Li2LaPaTe4 (P2/m); r²SCAN+rVV10; energy above hull: 51 meV/atom; cohesive energy: 4.33 eV/atom; states at Fermi level: 0.31 per eV per atom; unenhanced Sommerfeld coefficient: 5.76 mJ/(mol K²); density: 6.16 g/cm³; formation energy with spin-orbit coupling: -1.280 eV/atom
BaAsF (Cmcm); r²SCAN+rVV10; energy above hull: 0.0 meV/atom; cohesive energy: 4.68 eV/atom; states at Fermi level: 0.18 per eV per atom; unenhanced Sommerfeld coefficient: 1.26 mJ/(mol K²); density: 5.42 g/cm³
orthorhombic Cu8 Mg1 Zn2 (No. 71); r2SCAN; energy above hull: 95 meV/atom; cohesive energy: 3.25 eV/atom; states at Fermi level: 0.28 per eV per atom; unenhanced Sommerfeld coefficient: 7.3 mJ/(mol K²); density: 7.86 g/cm³
cubic Cd13 Rb1 (No. 226); r2SCAN; energy above hull: 0.0 meV/atom; cohesive energy: 1.14 eV/atom; states at Fermi level: 0.17 per eV per atom; unenhanced Sommerfeld coefficient: 5.7 mJ/(mol K²); density: 7.69 g/cm³
BaBe13 (Fm-3c); r2SCAN; energy above hull: 36 meV/atom; cohesive energy: 3.64 eV/atom; states at Fermi level: 0.11 per eV per atom; unenhanced Sommerfeld coefficient: 3.8 mJ/(mol K²); density: 2.82 g/cm³
tetragonal Cu2 Si2 Yb1 (No. 139); r2SCAN; energy above hull: 0.0 meV/atom; cohesive energy: 4.37 eV/atom; states at Fermi level: 0.52 per eV per atom; unenhanced Sommerfeld coefficient: 6.15 mJ/(mol K²); density: 7.63 g/cm³; formation energy with spin-orbit coupling: -0.555 eV/atom [experiment: Sommerfeld coefficient 150 mJ/(mol K²) (ThCr2Si2 type, heavy fermion state, low temperature)]
tetragonal B2 Co8 Ni1 Si4 (No. 121); r2SCAN; energy above hull: 2 meV/atom; cohesive energy: 5.26 eV/atom; states at Fermi level: 0.28 per eV per atom; unenhanced Sommerfeld coefficient: 9.9 mJ/(mol K²); density: 7.34 g/cm³
NiAs-type ZrTe (P63/mmc); r2SCAN; energy above hull: 82 meV/atom; cohesive energy: 4.94 eV/atom; states at Fermi level: 0.38 per eV per atom; unenhanced Sommerfeld coefficient: 1.78 mJ/(mol K²); density: 7.53 g/cm³; formation energy with spin-orbit coupling: -0.948 eV/atom
Pd3Ag2Au6 (C2/m); r2SCAN; energy above hull: 0.0 meV/atom; cohesive energy: 3.63 eV/atom; states at Fermi level: 0.24 per eV per atom; unenhanced Sommerfeld coefficient: 6.3 mJ/(mol K²); density: 15.54 g/cm³; formation energy with spin-orbit coupling: -0.123 eV/atom
tetragonal Cu2 Ga1 S4 Zn1 (No. 121); r2SCAN; energy above hull: 17 meV/atom; cohesive energy: 3.66 eV/atom; states at Fermi level: 0.64 per eV per atom; unenhanced Sommerfeld coefficient: 12.00 mJ/(mol K²); density: 4.38 g/cm³
tetragonal Ga4 La2 Mg1 Rh3 (No. 115); r2SCAN; energy above hull: 83 meV/atom; cohesive energy: 4.45 eV/atom; states at Fermi level: 0.72 per eV per atom; unenhanced Sommerfeld coefficient: 17.0 mJ/(mol K²); density: 7.55 g/cm³
orthorhombic Au1 Mg2 Pt5 (No. 55); r2SCAN; energy above hull: 21 meV/atom; cohesive energy: 4.99 eV/atom; states at Fermi level: 0.79 per eV per atom; unenhanced Sommerfeld coefficient: 14.80 mJ/(mol K²); density: 16.38 g/cm³; formation energy with spin-orbit coupling: -0.560 eV/atom
orthorhombic Ir1 Sb2 Sr1 (No. 63); r²SCAN+rVV10; energy above hull: 56 meV/atom; cohesive energy: 4.48 eV/atom; states at Fermi level: 0.40 per eV per atom; unenhanced Sommerfeld coefficient: 3.80 mJ/(mol K²); density: 8.45 g/cm³; formation energy with spin-orbit coupling: -0.692 eV/atom
tetragonal Ca1 P2 Pd2 (No. 123); r2SCAN; energy above hull: 39 meV/atom; cohesive energy: 4.30 eV/atom; states at Fermi level: 0.32 per eV per atom; unenhanced Sommerfeld coefficient: 3.75 mJ/(mol K²); density: 6.20 g/cm³ [experiment: Ca1 P2 Pd2 (I4/mmm): Sommerfeld coefficient 6.2 mJ/(mol K²) (by low-temperature heat capacity, on a single crystal)]
hexagonal Au1 B2 Nb4 S1 (No. 187); r2SCAN; energy above hull: 65 meV/atom; cohesive energy: 6.26 eV/atom; states at Fermi level: 0.47 per eV per atom; unenhanced Sommerfeld coefficient: 8.80 mJ/(mol K²); density: 8.69 g/cm³; formation energy with spin-orbit coupling: -0.709 eV/atom
rhombohedral B6 Co2 Pr5 (No. 166); r2SCAN; energy above hull: 16 meV/atom; states at Fermi level: 0.28 per eV per atom; unenhanced Sommerfeld coefficient: 8.5 mJ/(mol K²); density: 6.79 g/cm³